DFT-PBE run on trigonal AlCuIr2 (P3m1, no. 156) finished: DOS within ~0.2 eV of E_F = 0.874 states/eV per atom, Fermi-surface average of v_F = 2.689 10⁵ m/s
AM05 run on Hf3ZrO8 (Pmm2), F substituting for O (site 2 of 6), 1 in 16 (remark: doubtful) finished: cell spin magnetic moment = 0.001 μB, largest local magnetic moment (spin contribution) = 0.001 μB
r²SCAN with independent particles and HSE06's gap, at long wavelengths run on tetragonal Sn4O9P2 (I-4, no. 82) finished: long-wavelength birefringence in the independent-particle approximation = 0.011, long-wavelength refractive index (IPA) = 1.97
PBE+D3 run on tetragonal HgNa2O2 (I4/mmm, no. 139), -4.5% biaxial strain in the (001) plane finished: E(ε) − E(0) = 17.39 meV per atom, average in-plane normal stress (+ tensile, − compressive) = -4.561 GPa
PET-OMAD-S (machine-learned potential) run on CrB-type calcium monosilicide, +0.8% biaxial strain in the (001) plane finished: cell volume per atom = 23 A^3/atom [experimental value: unstrained CaSi (Cmcm): volume = 24.22 Å³/atom (diffraction)]
DFT-r2SCAN run on orthorhombic SnMoNb (Cmcm, no. 63) finished: cell volume per atom = 18 A^3/atom
DFT-r2SCAN run on tetragonal IrNi2Zr (P4/mmm, no. 123) finished: cell volume per atom = 14 A^3/atom
VASP (PBE+U) run on lithium–sulfur complex in 10 nm thick Ga17In19N36 finished: defect level above the VBM = 0.8431 eV, capture barrier for electrons = 0.0389 eV, log10 of the nonradiative SRH lifetime = -9.84 s
DFT-r2SCAN run on Nd2O2(CN2) (P63/mmc) finished: mean specific surface energy of the Wulff polyhedron = 0.88 J/m2, surface area fraction of the dominant form on the equilibrium crystal shape = 59 %, equilibrium morphology flatness = 1, elongation of the equilibrium morphology = 1.44, Wulff shape sphericity Ψ = 0.89, ΔE_f (5 nm particle) = -2.168 eV/atom
r²SCAN+U run on monoclinic Na3TiCl6 (sodium hexachlorotitanate(III)) (P2_1/c, no. 14) (remark: the magnetic order is undecided) finished: net magnetization = 0.1 Bohr magnetons per atom
DFT-r2SCAN run on tetragonal Mn2RbSb2 (I4/mmm, no. 139) finished: ΔH_f = -0.4 eV/atom
DFT-PBEsol run on tetragonal ZrHfC2 (I4_1/amd, no. 141) finished: bulk resistivity at room temperature = 15 μΩ-cm
PBEsol+DMFT at 600 K, paramagnetic run on tetragonal Ti2La3O7 (I4/mmm, no. 139), double counting: following, kelvin: 600 finished: E_g (DMFT, paramagnetic) = 0.0 eV, effective mass enhancement from dynamical mean-field theory = 1.4, Sommerfeld constant per formula unit calculated within DMFT = 18.1 mJ/(mol K²), maximum single-axis long-lived local moment of the paramagnetic phase from DMFT = 0.3 μB, maximum DMFT instantaneous local moment √⟨m_z²⟩ = 1.35 μB
DFT (LDA) run on rhombohedral KLaS2 (potassium lanthanum sulfide) (R-3m, no. 166) finished: softest optical mode frequency at q = 0 (negative if unstable) = 103.9 cm-1
DFT-r2SCAN run on cubic CoFeTiSi (F-43m, no. 216) finished: cell volume per atom = 12 A^3/atom
DFT-PBEsol run on orthorhombic PdBa2O3 (Immm, no. 71) finished: ρ = 6.999 g/cc, mean nearest-neighbour (NN) spacing = 2.231 Å, unit-cell parameter a = 3.808 Å, length of lattice vector b = 4.066 Å, c-axis lattice parameter = 13.15 Å, average distance from the Ba site to its 7 nearest neighbors = 2.739 Å [experimental value: a = 3.836, b = 4.08, c = 13.335 Å (diffraction, on the paper's own axes)]
DFT-HSE06 run on tetragonal HgCu2Cl4 (P-42m, no. 111) finished: ΔH_f = -0.7 eV/atom
r²SCAN+D4 run on Si2SbH7 (Pmn21) finished: net magnetization = 0.0 Bohr magnetons per atom
r²SCAN+rVV10 run on hexagonal Hg2Hf3B4 (P-6m2, no. 187) finished: net magnetization = 0.0 Bohr magnetons per atom
DFT-PBEsol run on rhombohedral aluminum carbide (R-3m, no. 166), +1% biaxial strain in the (0001) plane, other dimensions held finished: E(ε) − E(0) = 2.970 meV per atom, average in-plane normal stress (+ tensile, − compressive) = 4.285 GPa
DFT-r2SCAN run on KTcO(PO4) (C2/m) finished: calculated bandgap energy = 1.3 eV
derived from perturbation theory for the dielectric response (r²SCAN) run on 1T-HfS2 (P-3m1) finished: greatest of the three principal refractive indices = 2.97, largest principal component of the Born dynamical charge on hafnium = 6.50 e
DFT-r2SCAN run on wurtzite zinc sulphide finished: ρ = 4.13 g/cc, formation energy ΔE_cp relative to the most competing phases = -597 meV per atom, cohesive energy (E_coh) = 3.19 eV/atom [experimental value: density = 4.09 g/cm³ (wurtzite 2H, X-ray density); ZnS (phase not stated): cohesive energy = 145 kcal/mol (thermochemical cycle)]
DFT-r2SCAN run on ThCr2Si2-type Co2SrSi2 (I4/mmm, no. 139) finished: ρ = 5.26 g/cc, cohesive energy (E_coh) = 4.57 eV/atom, DOS at the Fermi level = 0.32 per eV per atom
DFT-PBE run on B2 GaRu, on the lattice of RuAl finished: calculated bandgap energy = 0.0 eV
DFT-r2SCAN run on tetragonal PdIrLu2 (I4/mmm, no. 139) finished: ρ = 14.07 g/cc, formation energy ΔE_cp relative to the most competing phases = 10 meV per atom, cohesive energy (E_coh) = 5.99 eV/atom, DOS at the Fermi level = 0.37 per eV per atom
DFT-r2SCAN run on trigonal Li2ZrN2 (lithium zirconium nitride) (P-3m1, no. 164), +1.6% biaxial strain in the (0001) plane, other dimensions held finished: electron band mass = 0.85 m0
DFT-r2SCAN run on hexagonal Ni4MnLa (P-6m2, no. 187) finished: ρ = 8.06 g/cc, formation energy ΔE_cp relative to the most competing phases = 47 meV per atom, cohesive energy (E_coh) = 4.52 eV/atom, DOS at the Fermi level = 0.75 per eV per atom
r²SCAN+rVV10 run on Na2B3N3Se (P321) finished: cell volume per atom = 15 A^3/atom
DFT-PBEsol run on tetragonal B3N2P (I-4m2, no. 119), +2% biaxial strain in the (100) plane finished: bulk modulus B_0 = 240 GPa
r²SCAN+D4 run on tetragonal Ta2Te (P4/nmm, no. 129) finished: highest ρλ among the transport axes = 42.0 10⁻¹⁶ Ω m², average basal-plane plasma frequency ω_pl = 2.58 eV
DFT-PBE run on CrB-type niobium monoboride, no spin finished: ρ = 7.51 g/cc, cohesive energy (E_coh) = 7.42 eV/atom, DOS at the Fermi level = 0.25 per eV per atom [experimental value: NbB (orthorhombic, Cmcm): density = 7.6 g/cm³ (theoretical density)]